DFT results

tetragonal Cl$_2$CsH$_4$N (#141); DFT-r2SCAN; conduction-band effective mass parallel to the ab plane 0.46 m_e; m$_e$* along c 0.44 m_e
PbGe9 (I-4m2), -0.5% biaxial strain in the (100) plane; DFT (LDA); calculated band gap E$_g$ 0.0 eV
monoclinic C$_2$CaN$_2$S$_2$ (#15), N$_{i}$ defect; r2SCAN with HSE06 band edges; zero-phonon line (ZPL) for electron capture at q = 0 2.30 eV; reorganization energy for electron capture by the q = 0 defect 0.56 eV; average phonon energy ⟨ħω⟩ for electron trapping at a defect of charge 0 75 meV; lower bound on the HR factor for electron capture at charge 0 7.4; classical NMP barrier (e⁻ capture, initial charge state 0) 1.38 eV; E$_{em}$ (radiative e⁻ capture, initial charge 0) 1.75 eV
trigonal PoSe$_2$ (#164), temperature: 600, bands: hse06, carriers: holes, doping: 19; AMSET without the carriers' screening of phonons (r2SCAN's bands fitted to HSE06's, with spin-orbit coupling); fraction of hole scattering due to polar phonons in the pure crystal at 600 K 81 %; Fröhlich scattering rate for holes in the pristine material at 600 K 123.7 per ps
BaCr2(SeO3)4 (P-1); r2SCAN+U; mean atoms-in-molecules (AIM) basin volume for Ba 24.6 Å3; mean atoms-in-molecules (AIM) basin volume for Cr 7.8 Å3; mean atoms-in-molecules (AIM) basin volume for Se 15.5 Å3; mean atoms-in-molecules (AIM) basin volume for O 14.3 Å3
cubic AlHfIrRu (#216); r2SCAN with spin–orbit coupling (remark: The undoped crystal's own electrons and holes change the coefficient by 10 μV/K or more up to 10¹⁹ per cm³ at 300 K, up to 10¹⁹ at 600 K and up to 10²⁰ at 900 K, and the second set's often at heavier doping and lower temperature too. Those values, of which some even have their sign reversed, hang on the gap, and on giving electrons and holes the same relaxation time. HSE06 gives these bands a gap of 0.49 eV); intrinsic σ/τ at 300 K 1.1 ×10¹⁸ per Ω m s; intrinsic σ/τ at 600 K 4.9 ×10¹⁸ per Ω m s; intrinsic σ/τ at 900 K 10 ×10¹⁸ per Ω m s
hexagonal InN$_2$SbTi$_4$ (#187); DFT-r2SCAN; absolute value of the nuclear quadrupole coupling constant of antimony 263 MHz; highest ν$_{NQR}$(Sb) 78.8 MHz; EFG V$_{zz}$ (N) -0.40 ×10²¹ V/m²; η$_Q$(N) 0.00; absolute value of the nuclear quadrupole coupling constant of nitrogen 0.196 MHz; highest ν$_{NQR}$(N) 0.147 MHz
ZnInAsTe (R3m), O on As's site; DFT-HSE06; (+/0) charge transition level above the VBM 0.97 eV; (+/0) charge transition level below the CBM 0.04 eV
monoclinic BaAlB$_4$O$_8$(OH)·H$_2$O (#15); DFT-r2SCAN; energy offset between the first and second valence bands 0.00 eV
Ba2CuGe2O7 (P-421m); DFT-HSE06; formation energy from the elements -2.1 eV atom⁻¹
tetragonal O$_4$Te$_3$U$_4$ (#139), +4.5% [001] uniaxial strain, lateral dimensions fixed; DFT-HSE06; magnetic moment per atom 0.9 μB per atom
orthorhombic O$_6$Si$_2$Ti (#61); DFT-HSE06; calculated band gap E$_g$ 6.0 eV
VIrGe (F-43m), (110) surface, ending in VIrGe over VIrGe; DFT-r2SCAN; shift of the outer V atoms toward the vacuum, relative to the slab midplane -0.08 angstrom; shift of the outer Ir atoms toward the vacuum, relative to the slab midplane -0.12 angstrom; shift of the outer Ge atoms toward the vacuum, relative to the slab midplane 0.09 angstrom
Y2ZrCo2 (P4/mbm); DFT-PBEsol; density 6.58 g/cm³; energy relative to the most stable decomposition products 89 meV/atom; density of states at the Fermi energy 0.74 per eV per atom
cubic CoN (#216), ε_[110] = -4.5%, uniaxial; DFT-PBEsol; lowest optical-branch frequency at the BZ center (negative for an imaginary mode) 624.4 cm^-1
Y3Pd2Al7 (R-3m); DFT-r2SCAN; G 65.5 GPa; tensile modulus 161 GPa; Poisson ratio (ν) 0.23; density 4.92 g/cm³; bulk modulus of elasticity 99.7 GPa; A$_U$ 0.03
monoclinic Ge$_2$NbSi$_2$Ti (#5); PBEsol+DMFT; largest long-lived d-shell local moment in the paramagnetic state 0.098 μB; largest equal-time local magnetic moment of any d shell 1.719 μB; quasiparticle mass enhancement 1/Z 1.082
tetragonal AuMoPd$_2$ (#123); PBEsol with spin–orbit coupling; superconducting pairing gap 0.021 meV; relative spread of the superconducting gap 310 %; London magnetic penetration depth 37 nm; ξ 4600 nm; Sommerfeld constant γ including the electron-phonon factor (1 + λ) 7.4 mJ/(K² mol of formula units); density of states at the Fermi level for both spins 0.57 per eV per atom
SrVO3Cl (Pnma), at 300 K; DFT-r2SCAN; frequency at 50% cumulative lattice thermal conductivity for 100 nm grains 122 cm^-1; frequency at 90% cumulative lattice thermal conductivity for 100 nm grains 477 cm^-1
MgFe2O4 (Imma); revPBE+D3 (remark: D3 may have made this false); μ$_{spin}$(Fe) 3.48 μB; vs experiment: MgFe2O4 (spinel, Fd-3m): ordered moment 2.48 μB (for Fe, Fe3+ on octahedral B site, 14 mol% Mg on A sites, neutron diffraction)
BaPd2Ge3 (Cmcm); DFT-r2SCAN; ε′(633 nm) -3.9; imaginary part of the dielectric function at 633 nm 13
orthorhombic CdK$_2$Te$_2$ (#72); r2SCAN+rVV10; n-type DOS effective mass 0.75 m_e; effective conduction band density of states (300 K) 1.6e+19 per cm³; spacing of the two lowest CBs 0.48 eV; hole effective mass m$_h$* 1.7 m_e; density-of-states mass m$_d$* for holes 2.1 m_e; 300 K effective density of valence-band states N$_V$ 7.6e+19 per cm³
CoPt(001) [P4/mmm]/MgSc$_2$S$_4$(100) [Fd$\bar{3}$m]; r2SCAN+rVV10 (remark: this method failed a lab check: work of separation); work of separation 1.72 J/m²
C40 Si$_2$V, ε_[0001] = -1%, uniaxial; DFT-PBEsol; cell volume per atom 12 Å^3/atom; vs experiment: unstrained Si2V (P6422): volume 12.82 Å³/atom (diffraction)
rutile-type IrO$_2$; DFT-PBEsol; G 105 GPa; tensile modulus 283 GPa
monoclinic Ca$_2$Li$_3$O$_6$Ru (#12); DFT-r2SCAN; CBM effective mass 18.00 m_e
tetragonal Ga$_4$Sb$_2$SnTe (#121); DFT-HSE06; calculated lowest direct bandgap 0.79 eV; calculated electronic band gap E$_g$ with SOC included 0.56 eV; calculated E$_g$^dir (with SOC) 0.56 eV
NaFeB2O5 (P-1); DFT-r2SCAN; magnetic moment per atom 0.0 μB per atom
monoclinic C$_{12}$H$_{10}$CoN$_2$O$_6$ (#15); r2SCAN+rVV10; formation energy relative to the convex hull 179 meV/atom; E$_{coh}$ 5.21 eV atom⁻¹; density 2.04 g/cm³
orthorhombic AgInS$_2$ (#33), Ni$_{In}$ defect; r2SCAN with HSE06 band edges (remark: further charges may be stable); emission linewidth at 300 K for hole capture by the -1 charge state 0.25 eV
L10 IrTa, ε_[100] = +1.5%, uniaxial; mBEEF; calculated band gap E$_g$ 0.0 eV
rhombohedral CoLa$_2$Ru$_3$ (#166); DFT-PBEsol; lowest optical-branch frequency at the BZ center (negative for an imaginary mode) 47.78 cm^-1